Calculations on Mo₂TaTi (F4̄3m) with PET-OMAD-S (machine-learned potential) yield a frequency of the lowest Γ-point optical mode (negative values denote imaginary frequencies) of 157.1 cm-1, an αV/3 (300 K) of 6.707 ppm/°C, a thermodynamic Grüneisen parameter γth at 300 K of 1.609, a Cp at 300 K of 94.28 J/(mol K) and a third-law entropy at 298.15 K of 125.24 J/(mol K).

Calculations on Hf₂N (dihafnium nitride) (R3̄m) with PET-OMAD-S (machine-learned potential) yield a frequency of the lowest Γ-point optical mode (negative values denote imaginary frequencies) of 118.7 cm-1, an αV/3 (300 K) of 7.711 ppm/°C, a thermodynamic Grüneisen parameter γth at 300 K of 1.739, a Cp at 300 K of 64.59 J/(mol K) and a third-law entropy at 298.15 K of 85.02 J/(mol K).

Calculations on InAu₂ (I4/mmm) with PET-OMAD-S (machine-learned potential) yield a frequency of the lowest Γ-point optical mode (negative values denote imaginary frequencies) of 79.21 cm-1, an αV/3 (300 K) of 23.48 ppm/°C, a CTE perpendicular to c at 300 K of 22.08 ppm/°C, a c-axis coefficient of thermal expansion (CTE) at 300 K of 26.26 ppm/°C, a thermodynamic Grüneisen parameter γth at 300 K of 3.139 and a Cp at 300 K of 78.54 J/(mol K).

With GGA-PBEsol, we obtain for WHfSi (Pnma) a frequency of the lowest Γ-point optical mode (negative values denote imaginary frequencies) of 98.22 cm-1, an αV/3 (300 K) of 5.864 ppm/°C, a thermodynamic Grüneisen parameter γth at 300 K of 1.615, a Cp at 300 K of 68.52 J/(mol K) and a third-law entropy at 298.15 K of 87.60 J/(mol K).

Calculations on half-Heusler SnIrTa with GGA-PBEsol yield a frequency of the lowest Γ-point optical mode (negative values denote imaginary frequencies) of 160.9 cm-1, an αV/3 (300 K) of 5.512 ppm/°C, a thermodynamic Grüneisen parameter γth at 300 K of 1.635, a Cp at 300 K of 71.85 J/(mol K), a third-law entropy at 298.15 K of 103.56 J/(mol K) and an ε∞ (isotropic average) of 18.43.

Calculations on PtMoTi₂ (Fm3̄m) with r²SCAN yield a frequency of the lowest Γ-point optical mode (negative values denote imaginary frequencies) of 185.3 cm-1, an αV/3 (300 K) of 6.928 ppm/°C, a thermodynamic Grüneisen parameter γth at 300 K of 1.728, a Cp at 300 K of 93.76 J/(mol K) and a third-law entropy at 298.15 K of 114.28 J/(mol K).

Calculations on Sc2InN3 (Pmmm) with GGA-PBEsol yield a frequency of the lowest Γ-point optical mode (negative values denote imaginary frequencies) of 108.5 cm-1, an αV/3 (300 K) of 8.941 ppm/°C, a thermodynamic Grüneisen parameter γth at 300 K of 1.908, a Cp at 300 K of 120.90 J/(mol K) and a third-law entropy at 298.15 K of 114.54 J/(mol K).

Calculations on B₂PBi (R3m) with r²SCAN yield a frequency of the lowest Γ-point optical mode (negative values denote imaginary frequencies) of 131.7 cm-1, an αV/3 (300 K) of 5.433 ppm/°C, a CTE perpendicular to c at 300 K of 5.834 ppm/°C, a c-axis coefficient of thermal expansion (CTE) at 300 K of 4.633 ppm/°C, a thermodynamic Grüneisen parameter γth at 300 K of 0.977 and a Cp at 300 K of 72.08 J/(mol K).

Calculations on InHf₃ (Pm3̄n) with PET-OMAD-S (machine-learned potential) yield a frequency of the lowest Γ-point optical mode (negative values denote imaginary frequencies) of 67.37 cm-1, an αV/3 (300 K) of 11.24 ppm/°C, a thermodynamic Grüneisen parameter γth at 300 K of 1.838, a Cp at 300 K of 99.44 J/(mol K) and a third-law entropy at 298.15 K of 178.84 J/(mol K).

With PET-OMAD-S (machine-learned potential), we obtain for cinnabar-type mercuric selenide (HgSe) (P3₂21) a frequency of the lowest Γ-point optical mode (negative values denote imaginary frequencies) of 26.88 cm-1, an αV/3 (300 K) of 30.94 ppm/°C, a CTE perpendicular to c at 300 K of 55.79 ppm/°C, a c-axis coefficient of thermal expansion (CTE) at 300 K of -18.76 ppm/°C, a thermodynamic Grüneisen parameter γth at 300 K of 1.660 and a Cp at 300 K of 50.80 J/(mol K). As measured, HgSe (F-43m) has a Grüneisen parameter of 0.17 (high-temperature value, thermal expansion) and a heat capacity of 49.8 J/(mol K) (300 K). As measured, HgSe (sphalerite, F-43m) has a linear thermal expansion coefficient of 5.46 10⁻⁶/K (300 K).

Calculations on SrSnO3 (Cmcm) with PET-OMAD-S (machine-learned potential) yield a frequency of the lowest Γ-point optical mode (negative values denote imaginary frequencies) of 86.50 cm-1, an αV/3 (300 K) of 9.446 ppm/°C, a thermodynamic Grüneisen parameter γth at 300 K of 1.437, a Cp at 300 K of 103.25 J/(mol K) and a third-law entropy at 298.15 K of 108.20 J/(mol K).

With GGA-PBEsol, we obtain for ScSbO₄ (P2₁/c) a frequency of the lowest Γ-point optical mode (negative values denote imaginary frequencies) of 110.7 cm-1, an ε∞ (isotropic average) of 4.600, an αV/3 (300 K) of 3.638 ppm/°C, a thermodynamic Grüneisen parameter γth at 300 K of 0.780, a Cp at 300 K of 111.54 J/(mol K) and a third-law entropy at 298.15 K of 102.30 J/(mol K).

Calculations on IrZrP (F4̄3m) with GGA-PBEsol yield a frequency of the lowest Γ-point optical mode (negative values denote imaginary frequencies) of 207.1 cm-1, an αV/3 (300 K) of 6.652 ppm/°C, a thermodynamic Grüneisen parameter γth at 300 K of 1.732, a Cp at 300 K of 69.33 J/(mol K), a third-law entropy at 298.15 K of 88.29 J/(mol K) and a birefringence (ne − no) of 0.000.

Calculations on alpha-SnS (Pnma) (at 1.5 GPa) with PET-OMAD-S (machine-learned potential) yield a frequency of the lowest Γ-point optical mode (negative values denote imaginary frequencies) of 36.59 cm-1, an αV/3 (300 K) of 13.16 ppm/°C, a thermodynamic Grüneisen parameter γth at 300 K of 1.123, a Cp at 300 K of 48.12 J/(mol K) and a third-law entropy at 298.15 K of 76.70 J/(mol K). Experiment gives SnS (B29, Pnma) at ambient pressure a standard entropy of 77 J/(mol K) (298.15 K). Experiment gives SnS (Pnma) at ambient pressure a heat capacity of 49.25 J/(mol K) (298 K). Experiment gives SnS (α, Pnma) at ambient pressure a linear thermal expansion coefficient of 14.1 10⁻⁶/K (300 K, average over axes).

Calculations on VWNbRu (F-43m) with PET-OMAD-S (machine-learned potential) yield a frequency of the lowest Γ-point optical mode (negative values denote imaginary frequencies) of 166.4 cm-1, an αV/3 (300 K) of 6.514 ppm/°C, a thermodynamic Grüneisen parameter γth at 300 K of 1.778, a Cp at 300 K of 94.04 J/(mol K) and a third-law entropy at 298.15 K of 120.28 J/(mol K).

Calculations on InAl₄As₃Bi₂ (Imm2) with GGA-PBEsol yield a frequency of the lowest Γ-point optical mode (negative values denote imaginary frequencies) of 32.18 cm-1, an αV/3 (300 K) of 3.348 ppm/°C, a thermodynamic Grüneisen parameter γth at 300 K of 0.400, a Cp at 300 K of 229.7 J/(mol K) and a third-law entropy at 298.15 K of 355.5 J/(mol K).

With r²SCAN, we obtain for ordered Hf₀.₅Zr₀.₅O₂ (Cmmm) a frequency of the lowest Γ-point optical mode (negative values denote imaginary frequencies) of 113.8 cm-1, an αV/3 (300 K) of 2.572 ppm/°C, a thermodynamic Grüneisen parameter γth at 300 K of 0.674, a Cp at 300 K of 57.69 J/(mol K) and a third-law entropy at 298.15 K of 58.74 J/(mol K).

Calculations on Ba₂As (Fm3̄m) with GGA-PBEsol yield a frequency of the lowest Γ-point optical mode (negative values denote imaginary frequencies) of 75.69 cm-1, an αV/3 (300 K) of 13.33 ppm/°C, a thermodynamic Grüneisen parameter γth at 300 K of 1.084, a Cp at 300 K of 76.47 J/(mol K) and a third-law entropy at 298.15 K of 155.58 J/(mol K).

Calculations on Cu₂LiSi (Fm3̄m) (at 5 gigapascals) with GGA-PBEsol yield a frequency of the lowest Γ-point optical mode (negative values denote imaginary frequencies) of 155.4 cm-1, an αV/3 (300 K) of 14.10 ppm/°C, a thermodynamic Grüneisen parameter γth at 300 K of 1.852, a Cp at 300 K of 87.92 J/(mol K) and a third-law entropy at 298.15 K of 101.52 J/(mol K).

Calculations on GeAs₂ (germanium diarsenide) (Pa3̄) with r²SCAN yield a frequency of the lowest Γ-point optical mode (negative values denote imaginary frequencies) of 54.85 cm-1, an αV/3 (300 K) of 14.94 ppm/°C, a thermodynamic Grüneisen parameter γth at 300 K of 1.576, a Cp at 300 K of 73.71 J/(mol K) and a third-law entropy at 298.15 K of 110.70 J/(mol K).

With GGA-PBEsol, we obtain for Al₅GaN₆ (P31m) a frequency of the lowest Γ-point optical mode (negative values denote imaginary frequencies) of 202.3 cm-1, an ε∞ (isotropic average) of 4.744, an αV/3 (300 K) of 3.206 ppm/°C, a thermodynamic Grüneisen parameter γth at 300 K of 0.783, a Cp at 300 K of 188.6 J/(mol K) and a third-law entropy at 298.15 K of 133.7 J/(mol K).

Calculations on PtSi (P4/nmm) with PET-OMAD-S (machine-learned potential) yield a frequency of the lowest Γ-point optical mode (negative values denote imaginary frequencies) of 103.0 cm-1, an αV/3 (300 K) of 8.988 ppm/°C, a CTE perpendicular to c at 300 K of 7.521 ppm/°C, a c-axis coefficient of thermal expansion (CTE) at 300 K of 11.92 ppm/°C, a thermodynamic Grüneisen parameter γth at 300 K of 1.974 and a Cp at 300 K of 46.16 J/(mol K). When PtSi (Pnma) is measured, the linear thermal expansion coefficient is 14 10⁻⁶/K (298 K) and the linear thermal expansion coefficient is 12.9 10⁻⁶/K (along c, from room temperature to about 950 K, by x-ray diffraction, on a powder).

Calculations on PbGa₂MgN₄ (I4̄2m) with PET-OMAD-S (machine-learned potential) yield a frequency of the lowest Γ-point optical mode (negative values denote imaginary frequencies) of 126.8 cm-1, an αV/3 (300 K) of 4.502 ppm/°C, a thermodynamic Grüneisen parameter γth at 300 K of 0.792, a Cp at 300 K of 150.72 J/(mol K) and a third-law entropy at 298.15 K of 155.28 J/(mol K).

Calculations on Cu₂ScMg (P6₃/mmc) with r²SCAN yield a frequency of the lowest Γ-point optical mode (negative values denote imaginary frequencies) of 99.20 cm-1, an αV/3 (300 K) of 14.55 ppm/°C, a thermodynamic Grüneisen parameter γth at 300 K of 1.578, a Cp at 300 K of 97.48 J/(mol K) and a third-law entropy at 298.15 K of 133.16 J/(mol K).